Crystal; Space group; Case; Functional; Remark; Result; measured
zinc-blende AlP; -; +0.8% uniaxial strain along [001]; LDA; -; cell volume per atom 20.1 Å^3/atom; -
Cs3W2F9; R3m, No. 160; -; r2SCAN+U; -; magnetization M 0.00 μB per atom; -
BaMg2Sb2; P-3m1; -; PET-OMat-S (machine-learned potential); -; "lattice thermal conductivity at 300 K, averaged over x, y and z 4.470 W/(m K); κ_L (⊥ c, 300 K) 4.486 W/(m K); lattice thermal conductivity in the c direction at 300 K 4.437 W/(m K); Tr(κ_L)/3 at 300 K with zero isotopic mass variance 4.536 W/(m K)"; -
Na2S; R3m; -; r2SCAN+rVV10; -; "lowest optical phonon frequency at Γ 68 cm^-1; highest optical phonon frequency for q → 0 including the nonanalytic term 310 cm^-1; mean polar phonon frequency 156 cm^-1"; -
zircon-type LuVO4; I41/amd, No. 141; -; r²SCAN; -; ε_s 11.6; -
c-BN; -; at 10 GPa; GGA-PBEsol; -; "VRH Poisson's ratio 0.136; v_L (polycrystal) 16.37 km/s; polycrystalline shear wave velocity 10.63 km/s; Debye temperature from elastic constants 1940 K"; "BN (F-43m) at ambient pressure: Debye temperature = 1860 K (calorimetric, T→0 limit from published cryogenic heat capacities); BN (cubic, F-43m): Poisson's ratio = 0.121 (298 K, isotropic aggregate average from single-crystal elastic constants); BN (zinc blende, F-43m) at ambient pressure: longitudinal speed of sound = 16000 m/s (orientational average, inelastic X-ray scattering), transverse speed of sound = 11200 m/s (orientational average, inelastic X-ray scattering)"
ScBeAsSe; P3m1, No. 156; -; HSE06; -; calculated minimum direct band gap 2.00 eV; -
Rb2(N3)Br; I4/mmm; -; r²SCAN; -; cell volume per atom 24.6 Å^3/atom; -
RbMn2CuAs2; P4/nmm, No. 129; -; r²SCAN; -; "density 5.26 g/cc; decomposition energy (negative if stable) 93 meV atom⁻¹; E_coh 3.23 eV atom⁻¹"; -
LiBiS2; P-3m1; -; r2SCAN+D4; -; "density 5.47 g/cc; decomposition energy (negative if stable) 14 meV atom⁻¹"; -
K2MnF4; I4/mmm, No. 139; -; HSE06; -; calculated electronic band gap 4.82 eV; -
NaLi3O2; Pn-3m, No. 224; -; GGA-PBEsol; doubtful: the cell and its end members may not have kept one structure; mixing energy relative to Li2O and Na2O in the Fm-3m structure 138.9 meV atom⁻¹; -
Ra3Ho4O9; R32, No. 155; -; HSE06; 4f levels left out; calculated minimum direct band gap 4.42 eV; -
BaMnSiO4; P63, No. 173; -; GGA-PBE; -; magnetization M 0.00 μB per atom; -
LaNi3; R-3m, No. 166; -; GGA-PBE; -; heat of formation -0.32 eV atom⁻¹; formation enthalpy = -0.218 eV/atom
In8RuP6As3; Cm, No. 8; far pair; SevenNet-0 (machine-learned potential); -; E_int of the pair (< 0 for attraction) -0.191 eV; -
HfNb2O7; P63/mmc, No. 194; -; GGA-PBE; -; "density 3.46 g/cc; decomposition energy (negative if stable) 10 meV atom⁻¹; E_coh 7.12 eV atom⁻¹"; -
B2 WMo; Pm-3m, No. 221; -; r²SCAN; -; cell volume per atom 15.8 Å^3/atom; -
ZnIBr3; Fddd; -; DD-RSH-CAM with spin-orbit coupling; -; calculated difference between the lowest direct and fundamental band gaps (E_dir − E_g) in DD-RSH-CAM 0.00 eV; -
L12 Ti3Al; -; -; GGA-PBE; -; "electronic density of states near the Fermi level (within about 0.4 eV) 1.183 states/eV per atom; ΔE_mix vs. Fm-3m Al and Fm-3m Ti -309.3 meV atom⁻¹"; -
WSTe; P-6m2, No. 187; +1% uniaxial strain along [1-100]; PET-OMat-S+D3(BJ) (machine-learned potential); -; cell volume per atom 20.8 Å^3/atom; -
LiCrTe2; P-3m1, No. 164; -; r2SCAN+rVV10; -; calculated electronic band gap 0.54 eV; -
InSI; Pmmn, No. 59; -; r2SCAN+rVV10; -; cell volume per atom 30.8 Å^3/atom; -
NaSrFe2O6; Fm-3m, No. 225; -; r²SCAN; -; "maximum local magnetic moment 2.94 Bohr magnetons; volume magnetization μ_0M 0.86 T; absolute spin polarisation at the Fermi level 47 %; ferromagnetic stabilization energy relative to the lowest competing magnetic order 64.5 meV per magnetic atom"; -
BaCO3; R3m, No. 160; +3% uniaxial strain along [0001]; GGA-PBEsol; -; "Voigt–Reuss–Hill shear modulus 23.89 GPa; Hill-averaged Young's modulus 61.59 GPa; second-order elastic constant C11 119.9 GPa; second-order elastic constant C12 43.47 GPa; second-order elastic constant C13 34.32 GPa"; -
CoRuAl2; Fm-3m, No. 225; -; GGA-PBE; -; "density 7.03 g/cc; decomposition energy (negative if stable) -13 meV atom⁻¹; E_coh 5.29 eV atom⁻¹; density of states at the Fermi level 0.51 per eV per atom"; -
BaAlGeH; P3m1, No. 156; -; PET-MAD-S 1.6 (machine-learned potential); -; lowest zone-centre optic mode frequency (negative when imaginary) 110.4 cm^-1; -
CdCN2; R-3m, No. 166; -; PET-OMAD-S (machine-learned potential); -; bulk modulus B_0 92 GPa; -
MgZnO2; P4/mmm; (110) surface, 6.4 Å film; GGA-PBEsol; -; valence band maximum below the vacuum level 4.54 eV; -
YNiSi3; Cmmm, No. 65; -; GGA-PBE; -; cell volume per atom 16.4 Å^3/atom; YNiSi3 (Amm2): volume = 16.59 Å³/atom (diffraction)
Pt2HgBi; P-6m2, No. 187; -; anisotropic Eliashberg theory in r2SCAN; -; superconducting transition temperature from anisotropic Eliashberg theory with the r2SCAN functional 0.0 K; -
Li2CaCu2As2; R-3m; -; phonons alone in r2SCAN, at 300 K; -; electron mean free path λ at 300 K (r2SCAN) 13.7 nm; -